Computed values

B2 AgZn
functional: PBEsol, quasi-harmonic to first order, at constant pressure
isobaric heat capacity C$_p$ at room temperature (PBEsol): 51.4 J/(mol K)

AlB2-type MgB2 (space group P6/mmm)
functional: DFT (PBEsol)
direction-averaged CLTE at room temperature: 8.086 ×10⁻⁶ K⁻¹
Grüneisen γ(300 K): 1.259
heat capacity C$_p$ at room temperature: 49.20 J/(mol K)
entropy S at T = 298.15 K: 33.87 J/(mol K)
experimental value: linear thermal expansion coefficient = 8.3 10⁻⁶/K (298 K, approximate value), heat capacity = 47.8 J/(mol K) (298 K), standard entropy = 8.6 cal/(mol K) (298 K)

Mg$_2$Zn$_2$Mo$_5$N$_9$ (space group #187)
functional: PBEsol, quasi-harmonic to first order, at constant pressure, with the electrons' part, if any
isobaric heat capacity C$_p$ at room temperature (PBEsol): 328 J/(mol K)

hexagonal Li3Sb (space group P63/mmc)
functional: PET-OMAD-S (machine-learned potential)
entropy S at T = 298.15 K: 110.00 J/(mol K)

α-gallium nitride (GaN)
functional: PET-OMAD-S (machine-learned potential)
entropy S at T = 298.15 K: 33.80 J/(mol K)
experimental value: standard entropy = 36.4 J/(mol K) (at 298 K, by low-temperature heat-capacity calorimetry)

TiRuSb2 (space group P-3m1), element: Sb
functional: a learned potential, harmonic, on a structure that the potential relaxed and DFT didn't
upper-to-lower edge frequency ratio of the lowest phonon band gap (machine-learning potential, 1 if no gap): 1
zero-point energy from a machine-learned potential: 31.4 meV atom⁻¹
vibrational entropy at 298 K by a learned potential: 132.4 J/(mol K)
Sb phonon band center (MLIP): 142 cm⁻¹
√⟨u²⟩ per Cartesian direction for Sb at T = 298 K (machine-learned force field): 0.074 Å

Th$_2$Os$_3$Al$_9$ (space group #63)
functional: r2SCAN, quasi-harmonic to first order, at constant pressure, with the electrons' part, if any
constant-pressure heat capacity C$_p$ at room temperature computed with the r2SCAN functional: 321 J/(mol K)

scheelite-type strontium molybdate (SrMoO4) (space group #88)
functional: DFT (PBEsol)
direction-averaged CLTE at room temperature: 12.53 ×10⁻⁶ K⁻¹
Grüneisen γ(300 K): 1.216
heat capacity C$_p$ at room temperature: 116.70 J/(mol K)
entropy S at T = 298.15 K: 135.90 J/(mol K)
experimental value: linear thermal expansion coefficient = 11.5 10⁻⁶/K (powder, 298 to 1273 K, high-temperature X-ray diffraction), Grüneisen parameter = 1.034 (Hill average from single-crystal elastic constants, ultrasonic pulse), heat capacity = 27.982 cal/(mol K) (298 K), standard entropy = 136.6 J/(mol K) (298.15 K, low-temperature calorimetry)